Ti3PtCo2 in No. 123
functional: r²SCAN
DOS within ~0.2 eV of EF: 0.797 states/eV per atom
spin polarization P close to the Fermi level: 39.44 %
maximum local spin moment: 1.312 μ_B

SrCa2Zn in No. 99
functional: r²SCAN
V/N: 36.0 Å³ per atom

Y5ScIr6 in No. 65
functional: r²SCAN
rigidity modulus: 49.0 GPa
tensile modulus: 132 GPa
Poisson ratio: 0.35
calculated density: 11.7 g/cm3
modulus of hydrostatic compression: 144 GPa
universal elastic anisotropy index: 0.47

Lu2Si2S7 in No. 12
functional: GGA-PBEsol
B0: 58 GPa

CsNO2 in No. 152
functional: r²SCAN
n(Cs 5p) per atom summed over filled states: 6.0
VBM-referenced center of mass of the occupied Cs 5p partial DOS: -7.31 eV
n(N 2p) per atom summed over filled states: 2.6
VBM-referenced center of mass of the occupied N 2p partial DOS: -6.02 eV
n(O 2p) per atom summed over filled states: 4.5
VBM-referenced center of mass of the occupied O 2p partial DOS: -3.79 eV

BaCuSbSe3 in No. 55
functional: HSE
theoretical smallest direct band-gap energy Eg,dir: 1.60 eV
theoretical electronic band gap Eg with SOC included: 1.54 eV
theoretical smallest same-k valence-to-conduction gap with SOC: 1.54 eV

Ba3W2N6 in I4/mmm
functional: PET-MAD-S 1.6 (machine-learned potential)
V/N: 16.5 Å³ per atom

FeRu4In5 in No. 123, 2.5 GPa
functional: MS-PBEl
DOS within ~0.2 eV of EF: 0.738 states/eV per atom
spin polarization P close to the Fermi level: -13.72 %
maximum local spin moment: 2.444 μ_B

SrLa2SnN in No. 123
functional: r2SCAN+rVV10
real part of the relative permittivity at 633 nm: 7.7
optical dielectric constant (imaginary part, 633 nm): 11

NaCl(100) (Fm-3m) on a K2HgO2(001) (I4/mmm) substrate
functional: r2SCAN+rVV10 with HSE06 band edges
band offset VBM(NaCl) − VBM(K2HgO2): -1.66 eV
band offset CBM(NaCl) − CBM(K2HgO2): 1.74 eV

Ag2ZnSnTe4 in I-4
functional: r2SCAN+rVV10
energy above the convex hull: 18 meV/atom
cohesive energy: 2.92 eV per atom
calculated density: 5.98 g/cm3
formation energy E_f calculated with spin–orbit coupling (SOC): -0.229 eV per atom

Ag3AsO4 in C2/c, holes
functional: HSE06 with spin–orbit coupling
thermopower S with 1e+18 carriers/cm³ at 600 K: 710 μV/K
thermopower S with 1e+19 carriers/cm³ at 600 K: 511 μV/K
thermopower S with 1e+20 carriers/cm³ at 600 K: 314 μV/K
thermopower S with 1e+21 carriers/cm³ at 600 K: 126 μV/K

film of K2Te(111) (Fm-3m) on Ca2Si(100) (Pnma)
functional: r2SCAN+rVV10
work of separation: 0.60 J m⁻²
shortest nearest-neighbour distance across the interface: 3.17 Å
interfacial dipole energy: -1.06 eV

C6Br4O6Ru2 in C2/m, at 4 GPa
functional: PBE0
theoretical Eg^dir: 4.190 eV

Sr2Ca2In2N in No. 141
functional: r²SCAN
principal EFG component Vzz at the N site: -1.50 ×10²¹ V/m²
(Vxx − Vyy)/Vzz at the N site: 0.00
magnitude of e²qQ/h at the N site: 0.741 MHz
highest-frequency N NQR line: 0.556 MHz

CdAlGaSe2Te2 in No. 5
functional: MACE-MPA-0 (machine-learned potential)
V/N: 30.4 Å³ per atom

Ba3SiO5 in No. 215, hole-type charge carriers
functional: HSE06 with spin–orbit coupling
peak relaxation-time-normalized power factor at 300 K: 69 ×10¹⁰ W/(m K² s)
peak relaxation-time-normalized power factor at 600 K: 110 ×10¹⁰ W/(m K² s)
peak relaxation-time-normalized power factor at 900 K: 130 ×10¹⁰ W/(m K² s)

Zr4MoC5 in No. 166
functional: r²SCAN
B0: 252 GPa

film of AlGaN2(010) (Pmc21) [wurtzite (10-10)] on TbPO4(110) (I41/amd)
functional: r2SCAN+rVV10
work of separation: 0.91 J m⁻²
shortest nearest-neighbour distance across the interface: 1.97 Å
interfacial dipole energy: -0.14 eV

RhPt in No. 123
functional: r²SCAN
Drude plasma energy ħΩ_p: 8.93 eV
Fermi velocity vF (rms): 5.13 ×10⁵ m/s
product of resistivity and mean free path: 3.41 ×10⁻¹⁶ Ω m²
lowest plasma frequency ωp: 8.84 eV
largest principal value of ωp: 9.10 eV
ρ × λ (best axis): 3.35 ×10⁻¹⁶ Ω m²

Mg2Zn3S4Se in No. 160, same cell size and shape as Mg2Cd3S4Se
functional: N12-SX
theoretical Eg^dir: 2.421 eV

CsCl-type NiGa
functional: MS2
V/N: 11.8 Å³ per atom
lab value: volume = 12.09 Å³/atom (diffraction)

In2AuSn2 in P3m1
functional: HSE
V/N: 26.4 Å³ per atom

Pd5Cu2 in No. 15
functional: r²SCAN
mean atoms-in-molecules (AIM) charge on Pd: -0.11 e
mean atoms-in-molecules (AIM) charge on Cu: 0.27 e